## Ca$_{5}$Al$_{2}$Sb$_{6}$ (space group Pbam)
r2SCAN+rVV10 results
elastic shear modulus: 27.7 GPa
elastic modulus: 68.9 GPa
Poisson ratio: 0.24
density ρ: 4.35 g/cm3
bulk modulus: 44.4 GPa
universal anisotropy: 0.14
observed: shear modulus 24.8 GPa (speed of sound), density 4.26 g/cm³ (Ca5Ga2As6 type, single crystal, directly measured density, not X-ray), bulk modulus 39.4 GPa (polycrystal, 300 K, ultrasonic sound velocities)

## SrRh$_{2}$InSi (space group P4/nmm)
r²SCAN results
elastic shear modulus: 44.9 GPa
elastic modulus: 119 GPa
Poisson ratio: 0.33
density ρ: 7.46 g/cm3
bulk modulus: 115 GPa
universal anisotropy: 0.11

## orthorhombic perovskite scandium orthoaluminate
r²SCAN results
elastic shear modulus: 132 GPa
elastic modulus: 331 GPa
Poisson ratio: 0.26
density ρ: 4.29 g/cm3
bulk modulus: 226 GPa
universal anisotropy: 0.18
observed: shear modulus 140 GPa (perovskite, isotropic aggregate), density 4.28 g/cm³ (perovskite), bulk modulus 218 GPa (GdFeO3-type perovskite, isothermal, from high-pressure compression)

## indium oxide fluoride (space group P4$_{1}$2$_{1}$2)
r²SCAN results
elastic shear modulus: 41.3 GPa
elastic modulus: 112 GPa
Poisson ratio: 0.36
density ρ: 6.06 g/cm3
bulk modulus: 125 GPa
universal anisotropy: 3.5
observed: InOF (Fddd): density 6.6 g/cm³